The electron affinity is 0.60 eV for cerium, 0.11 eV for praseodymium, 0.097 eV for neodymium and 0.12 eV for europium.